Calculated properties

Br6 Cs1 Ge1 Y1 [P312] was studied in HSE06 hybrid DFT, where its calculated smallest direct gap equals 4.45 eV and its calculated E$_{g}$^SOC equals 4.34 eV. Within HSE06 hybrid DFT, Bi4(BO3)4(O2) [P-1] is found to have a calculated smallest direct gap of 1.86 eV and a calculated E$_{g}$^SOC of 1.64 eV. Within HSE06 hybrid DFT, Si$_{2}$C$_{3}$H$_{6}$ [No. 227] is found to have a calculated smallest direct gap of 3.70 eV, a crystal density of 0.89 g/cm^3 and an E$_{hull}$ (compound itself excluded from the hull) of 74 meV atom⁻¹. Within HSE06 hybrid DFT, RbReH2Cl8 [P-1] is found to have a calculated smallest direct gap of 0.96 eV. Within HSE06 hybrid DFT, C7H12CuN5S3 [P21/m] is found to have a calculated smallest direct gap of 4.46 eV and a calculated E$_{g}$^SOC of 4.39 eV. Br6 Th1 Tl2 [P21/c] was studied in HSE06 hybrid DFT, where its calculated smallest direct gap equals 4.62 eV, its calculated E$_{g}$^SOC equals 4.26 eV and its calculated lowest direct energy gap with spin–orbit effects equals 4.35 eV. Within HSE06 hybrid DFT, stannite CuZn$_{2}$GaS$_{4}$ is found to have a calculated smallest direct gap of 2.58 eV, a calculated E$_{g}$^SOC of 2.57 eV, a crystal density of 4.18 g/cm^3 and an E$_{hull}$ (compound itself excluded from the hull) of 2 meV atom⁻¹. Within HSE06 hybrid DFT, NiFe$_{3}$V$_{2}$(PO$_{4}$)$_{6}$ [No. 1] is found to have a calculated smallest direct gap of 1.86 eV. RhSnF$_{6}$ [No. 2] was studied in HSE06 hybrid DFT, where its calculated smallest direct gap equals 3.07 eV. C$_{23}$H$_{22}$O$_{5}$ [No. 1] was studied in HSE06 hybrid DFT, where its calculated smallest direct gap equals 3.42 eV and its calculated E$_{g}$^SOC equals 3.42 eV. Within HSE06 hybrid DFT, TlCuNpS3 [Cmcm] is found to have a calculated smallest direct gap of 1.94 eV. Within HSE06 hybrid DFT, TlPu$_{2}$F$_{8}$ [No. 12] is found to have a calculated smallest direct gap of 0.37 eV. Ba$_{2}$Mn$_{2}$TiSi$_{2}$O$_{9}$(PO$_{4}$) [No. 2] was studied in HSE06 hybrid DFT, where its calculated smallest direct gap equals 1.60 eV. CdSnAsP [No. 9] was studied in HSE06 hybrid DFT, where its calculated smallest direct gap equals 0.67 eV. Within HSE06 hybrid DFT, Ge$_{3}$Te$_{2}$Se [No. 12] is found to have a calculated smallest direct gap of 0.47 eV, a calculated E$_{g}$^SOC of 0.32 eV and a calculated lowest direct energy gap with spin–orbit effects of 0.32 eV. Within HSE06 hybrid DFT, C$_{20}$H$_{20}$Br$_{4}$I$_{2}$N$_{4}$ [No. 2] is found to have a calculated smallest direct gap of 3.19 eV, a calculated E$_{g}$^SOC of 3.16 eV and a calculated lowest direct energy gap with spin–orbit effects of 3.20 eV. CoWO3(BO3) [P1] was studied in r²SCAN+U, where its calculated smallest direct gap equals 1.45 eV. PdC10N2H10I2 [C2/m] was studied in HSE06 hybrid DFT, where its calculated smallest direct gap equals 2.98 eV, its calculated E$_{g}$^SOC equals 2.72 eV and its calculated lowest direct energy gap with spin–orbit effects equals 2.81 eV. C$_{21}$H$_{15}$N$_{3}$O [No. 2] was studied in r²SCAN+rVV10, where its calculated smallest direct gap equals 2.40 eV. Within HSE06 hybrid DFT, LaRh(BO3)2 [R-3] is found to have a calculated smallest direct gap of 3.98 eV and a calculated E$_{g}$^SOC of 3.79 eV. Within HSE06 hybrid DFT, La$_{4}$MgMo$_{2}$O$_{12}$ [No. 148] is found to have a calculated smallest direct gap of 1.82 eV, a crystal density of 6.75 g/cm^3 and an E$_{hull}$ (compound itself excluded from the hull) of 61 meV atom⁻¹. RbHg3Br7 [C2/m] was studied in r²SCAN+rVV10, where its calculated smallest direct gap equals 2.18 eV and its calculated E$_{g}$^SOC equals 1.99 eV. Experiment gives Ta2O5 (Amm2) a band gap of 4.0 eV (powder, diffuse reflectance). B-ditantalum pentoxide was studied in HSE06 hybrid DFT, where its calculated smallest direct gap equals 4.94 eV. Within HSE06 hybrid DFT, BaThN$_{2}$ [No. 194] is found to have a calculated smallest direct gap of 1.49 eV, a calculated E$_{g}$^SOC of 1.17 eV and a calculated lowest direct energy gap with spin–orbit effects of 1.22 eV.